Computed values

Crystal; Symmetry; Case; Functional; Remark; Result; lab value
Y₂PtSn₂; C2/m, No. 12; -; r2SCAN meta-GGA; -; elastic tensor component C46 2.1 GPa; -
Sr₂Sn(OH)₈; P2₁/c, No. 14; -; r²SCAN+rVV10; -; average volume per atom 10 A^3/atom; volume 9.86 Å³/atom (diffraction)
amorphous Al65P24B11 oxide; -; -; r²SCAN+rVV10; a learned potential made the glass; mass density ρ_m 2.75 g cm⁻³; -
Ca₂Cu₄AsP₃; P4̄m2, No. 115; -; r2SCAN meta-GGA; -; DOS at the Fermi level 0.27 per eV per atom; -
zirconium digermanide; P4/nmm, No. 129; -; rSCAN; -; "DOS within ~0.2 eV of E_F 0.784 states/eV per atom; total-energy difference E − E_P6222 135.3 meV atom⁻¹"; -
ScZn5; F-43m; -; DFT (PBEsol); -; formation energy per atom -0.1 eV atom⁻¹; -
Ta₂S₈I; I422, No. 97; -; r²SCAN+rVV10; -; "ε_2^inter(0.5 eV) 2.2; ε_2^inter(0.75 eV) 2.0; ε_2^inter(1 eV) 2.0; ε_2^inter(1.25 eV) 1.8; ε_2^inter(1.5 eV) 1.2; ε_2^inter(2 eV) 2.1"; -
yttrium(III) borohydride; Fm3̄c, No. 226; Hᵢ defect, at the chemical potentials of the host's decomposition phases; r²SCAN with HSE06 band edges; further charges may be stable; defect formation enthalpy with the Fermi energy at midgap 1.11 eV; -
InMo₃Te₃; P6₃/m, No. 176; -; r²SCAN with spin–orbit coupling; The undoped crystal's own electrons and holes change the coefficient by 10 μV/K or more up to 10²⁰ per cm³ at 300 K, up to 10²⁰ at 600 K and up to 10²⁰ at 900 K, and the second set's often at heavier doping and lower temperature too. Those values, of which some even have their sign reversed, hang on the overlap, and on giving electrons and holes the same relaxation time. r2SCAN can close a real gap; "a-axis electrical conductivity per relaxation time σ/τ of the undoped material at 300 K 1.2 ×10¹⁸ per Ω m s; a-axis electrical conductivity per relaxation time σ/τ of the undoped material at 600 K 1.2 ×10¹⁸ per Ω m s; a-axis electrical conductivity per relaxation time σ/τ of the undoped material at 900 K 1.2 ×10¹⁸ per Ω m s; ratio of c-axis electrical conductivity to relaxation time at 300 K without doping 140 ×10¹⁸ per Ω m s; ratio of c-axis electrical conductivity to relaxation time at 600 K without doping 150 ×10¹⁸ per Ω m s; ratio of c-axis electrical conductivity to relaxation time at 900 K without doping 150 ×10¹⁸ per Ω m s"; -
platinum manganese; P4/mmm, No. 123; -; r2SCAN meta-GGA; -; "site magnetic moment (max.) 4.04 μ_B; magnetisation μ_0M 0.00 T; unsigned degree of spin polarisation at E_F 0.00 %; E(lowest non-FM order) − E(FM) -185 meV per magnetic atom"; ordered moment 4.3 μB (for Mn, neutron diffraction)
Ga₄SnO₇; Pmn2₁, No. 31; self-localized electron; r2SCAN meta-GGA; no self-trapped carrier was found; trapping energy 0.00 eV; -
Zn(0001)/SiO₂(0001) (quartz type) interface; -; -; r²SCAN+rVV10 with HSE06 band edges; -; electron injection barrier 2.36 eV; -
YPtSn; Pnma, No. 62; -; r2SCAN meta-GGA; -; net spin moment 0.0 μB per atom; -
CdZn₄STe₄; I4̄, No. 82; -; r2SCAN meta-GGA; -; "lowest zone-center optical phonon frequency (negative if imaginary) 58.23 cm-1; direction-averaged optical dielectric constant 7.505; mean long-wavelength refractive index 2.740"; -
SrRu₂Sn₃; Cmcm, No. 63; -; r2SCAN meta-GGA; -; DOS at the Fermi level 0.56 per eV per atom; -
CsBaHg4; P6/mmm; -; r2SCAN meta-GGA; -; (ρλ)_max (worst transport axis) 73.1 ×10⁻¹⁶ Ω m²; -
SrCa₄S₅; C2/m, No. 12; -; r2SCAN meta-GGA; -; "elastic tensor component C11 106 GPa; elastic tensor component C12 39.5 GPa; elastic tensor component C13 32.2 GPa; elastic tensor component C22 111 GPa; elastic tensor component C23 26.8 GPa; elastic tensor component C33 118 GPa"; -
Rb₃ScCl₆; Fm3̄m, No. 225; positive charge carriers (holes); r²SCAN with spin–orbit coupling; -; "Seebeck coefficient S at T = 600 K and doping concentration 1e+18 cm⁻³ 802 uV/K; Seebeck coefficient S at T = 600 K and doping concentration 1e+19 cm⁻³ 603 uV/K; Seebeck coefficient S at T = 600 K and doping concentration 1e+20 cm⁻³ 405 uV/K; Seebeck coefficient S at T = 600 K and doping concentration 1e+21 cm⁻³ 205 uV/K"; -
C5H8NO4Tl; P21; -; r²SCAN+rVV10; -; "in-plane electron mass 0.99 m₀; m_e* (DOS) 1.8 m₀; effective density of states for electrons at T = 300 K 6.1e+19 cm⁻³; energy distance from the lowest conduction band to the next 0.33 eV; effective mass of holes 4.0 m₀; effective mass of holes within the layers 2.7 m₀"; -
Ag(001)/Al-terminated 211 MAX-type V₂AlC(0001) interface; -; -; r²SCAN+rVV10; -; "ideal work of separation (W_sep) 2.51 J m-2; W_ad (capped at 2γ_metal) 2.51 J m-2; Young–Dupré contact angle 20.3 degrees; interlayer distance at the interface 2.17 Å"; -
wurtzite aluminum nitride; -; Ge_{Al}-V_{N}; HSE06 hybrid DFT; -; "E_b (energy released on pairing) for Fermi energy at the valence band edge -1.74 eV; E_b (energy released on pairing) for Fermi energy at mid-gap 0.00 eV; E_b (energy released on pairing) for neutral pair from neutral constituents 3.06 eV"; -
zircon-type holmium orthophosphate; -; -; r²SCAN, Reuss's bound at 300 K; -; bulk modulus 148 GPa; bulk modulus 152 GPa (zircon, single crystal, 300 K, high-pressure single-crystal XRD)
P-421c Pd4Se(100) on R-3m RbLuSe2(10-14); -; -; r²SCAN+rVV10 with HSE06 band edges; this method failed a lab check: a barrier's change between two metals on one substrate; "electron injection barrier 1.41 eV; hole injection barrier 1.25 eV"; -
Ti2WPd; P4/mmm; -; r2SCAN meta-GGA; -; "shear modulus of elasticity 63.5 GPa; modulus of elasticity in tension 171 GPa; negative ratio of transverse to axial strain 0.34; crystallographic density D_x 10.2 g cm⁻³; bulk modulus (K) 182 GPa; universal anisotropy index A^U 0.12"; -
Cs₆Au₅I; C2/m, No. 12; -; r2SCAN meta-GGA; -; "Bader partial charge averaged over Cs sites 0.80 e; Bader partial charge averaged over Au sites -0.79 e; Bader partial charge averaged over I sites -0.80 e"; -
PdGe₂; Pnnm, No. 58; -; r²SCAN+rVV10; -; "middle principal plasma frequency normalised by the highest 0.74; planar-surface α_s 42 %; T_vis (daylight, 10 nm thick film) 18 %; quasi-static Q_LSPR (−ε_1/ε_2) at 633 nm 0.00; reflectivity at 633 nm 49 %; absolute reflectance anisotropy between polarizations at 633 nm 7 points"; -
CsK2NpO4; C2/m; -; r²SCAN+U; -; "shortest Np–O distance 1.98 Å; shortest K–O distance 2.64 Å; shortest Cs–O distance 3.02 Å"; -
Ca₅Pd₃; I4/mcm, No. 140; -; r2SCAN meta-GGA; -; "plasma energy 2.44 eV; rms Fermi velocity ⟨v_F²⟩^(1/2) 3.42 ×10⁵ m/s; bulk resistivity × electron mean free path 31.6 ×10⁻¹⁶ Ω m²; minimum plasma energy ħω_p 2.21 eV; highest plasma frequency ω_p in any direction 2.85 eV; resistivity–mean free path product along the best axis 24.3 ×10⁻¹⁶ Ω m²"; -
melt-quenched amorphous Ni₀.₈₃N₀.₁₇; -; -; r2SCAN meta-GGA; "a learned potential made the glass; some cells are partly ordered"; "harmonic c_V at 100 K 0.246 J g⁻¹ K⁻¹; harmonic c_V at 150 K 0.326 J g⁻¹ K⁻¹; harmonic c_V at 200 K 0.374 J g⁻¹ K⁻¹; harmonic c_V at 250 K 0.405 J g⁻¹ K⁻¹; harmonic c_V at 300 K 0.426 J g⁻¹ K⁻¹; harmonic c_V at 400 K 0.450 J g⁻¹ K⁻¹"; -
La2Au4Sn3Ge; P-4m2; -; r2SCAN meta-GGA; -; average volume per atom 24 A^3/atom; -
MnSbS2Cl; Pnma; -; r²SCAN+rVV10; without LO-TO splitting; highest Γ-point phonon frequency 337 cm-1; -
Ba₂AgIrO₆; Fm3̄m, No. 225; -; r2SCAN meta-GGA; -; "elastic tensor component C11 137 GPa; elastic tensor component C12 87.5 GPa; elastic tensor component C44 44.6 GPa"; -